Laboratory data

As measured, In3Cu7 (P-1, 40 atoms per cell, diffraction) is found to have a conventional cell volume of 587 Å³. ZrC (Fm-3m, 8 atoms per cell) was studied experimentally, and its conventional cell volume equals 103 Å³. CuCo2S4 (spinel, Fd-3m, Z = 8) was studied experimentally, and its conventional cell volume equals 848 Å³. As measured, AcH2 (CaF2 type, Fm-3m, Z = 4, hydrogen content uncertain, AcH2+x, X-ray diffraction) is found to have a conventional cell volume of 182 Å³. H14AuC6IN2O2 (Pnma, 104 atoms per cell, 153 K, diffraction) was studied experimentally, and its conventional cell volume equals 1130 Å³. C7H4Cl (P-1, Z = 4, 293 K, diffraction) was studied experimentally, and its conventional cell volume equals 533 Å³. As measured, Al4CO4 (Cmc21, 36 atoms per cell, diffraction) is found to have a conventional cell volume of 448 Å³. As measured, Ca2CdAs2 (Cmc21, Z = 4, single crystal, single-crystal X-ray diffraction) is found to have a conventional cell volume of 509 Å³. Hf3P3Pd4 (Pnma, Z = 4, 295 K, diffraction) was studied experimentally, and its conventional cell volume equals 616 Å³. CaInAu (Pnma, Z = 4, diffraction) was studied experimentally, and its conventional cell volume equals 285 Å³. As measured, CrCoGe (P63/mmc, Z = 2, 300 K, diffraction) is found to have a conventional cell volume of 75 Å³. Sm2O3 (cubic, Ia-3, 80 atoms per cell) was studied experimentally, and its conventional cell volume equals 1280 Å³.